Simulation summary

Compound & Symmetry & System & Method & Result & experimental value \\
\hline
MnCo$_4$Ni$_3$ & #115 & - & SevenNet-l3i5 (machine-learned potential) & G$_H$ 89.09 GPa; Young's modulus E in the Hill approximation 226.0 GPa; second-order elastic constant C$_{11}$ 223.2 GPa; second-order elastic constant C$_{12}$ 133.8 GPa; second-order elastic constant C$_{13}$ 126.0 GPa; second-order elastic constant C$_{33}$ 244.5 GPa & - \\
BaS & #225 & on the lattice of SrS & PBEsol & G$_H$ 30.74 GPa; Young's modulus E in the Hill approximation 83.60 GPa; second-order elastic constant C$_{11}$ 234.8 GPa; second-order elastic constant C$_{12}$ 31.43 GPa; second-order elastic constant C$_{44}$ 9.60 GPa & - \\
cubic Li$_2$S & - & +4.5% shear strain between [110] and [001] & PBEsol & G$_H$ 33.43 GPa; Young's modulus E in the Hill approximation 79.24 GPa; E$_{strain}$ 3.250 meV atom⁻¹; σ$_{shear}$ 1.532 GPa; VRH Poisson's ratio 0.185 & - \\
In$_3$GaSb$_4$ & #215 & - & LDA & G$_H$ 24.19 GPa; Young's modulus E in the Hill approximation 62.45 GPa; max. Γ phonon freq. (computed cell) 201.7 cm⁻¹; energy of mixing ΔE$_{mix}$ (reference states: GaSb and InSb, both in space group F-43m) 9.491 meV atom⁻¹; VRH Poisson's ratio 0.291; empirically predicted hardness H$_V$ 3.653 GPa & - \\
CdO & #225 & - & PBEsol & G$_H$ 49.10 GPa; Young's modulus E in the Hill approximation 132.5 GPa; second-order elastic constant C$_{11}$ 218.2 GPa; second-order elastic constant C$_{12}$ 110.4 GPa; second-order elastic constant C$_{44}$ 46.14 GPa; VRH Poisson's ratio 0.349 & - \\
α-CsPbBr$_3$ & - & - & revPBE+D3(BJ) & G$_H$ 9.61 GPa; Young's modulus E in the Hill approximation 24.87 GPa; second-order elastic constant C$_{11}$ 48.96 GPa; second-order elastic constant C$_{12}$ 5.65 GPa; second-order elastic constant C$_{44}$ 5.18 GPa & C44 2.45 GPa (at 420 K, by inelastic neutron scattering, on a single crystal); CsPbBr3 (Pnma): Young's modulus 15.8 GPa \\
YSeH & P-6m2 & - & PBEsol & G$_H$ 70.62 GPa; Young's modulus E in the Hill approximation 168.2 GPa; second-order elastic constant C$_{11}$ 183.2 GPa; second-order elastic constant C$_{12}$ 51.03 GPa; second-order elastic constant C$_{13}$ 38.90 GPa & - \\
rock-salt TiC & Fm-3m & at 12 GPa & PET-OMAD-S (machine-learned potential) & G$_H$ 152.2 GPa; Young's modulus E in the Hill approximation 381.0 GPa; second-order elastic constant C$_{11}$ 574.2 GPa; second-order elastic constant C$_{12}$ 95.76 GPa; second-order elastic constant C$_{44}$ 111.6 GPa; VRH Poisson's ratio 0.251 & TiC (Fm-3m) at ambient pressure: shear modulus 178 GPa (ceramic, 96% dense, pulse-echo ultrasonic), Young's modulus 450 GPa (refractory fibre), C12 113 GPa, C44 178 GPa (single crystal, 298 K), Poisson's ratio 0.19; TiC (NaCl structure, Fm-3m) at ambient pressure: C11 500 GPa \\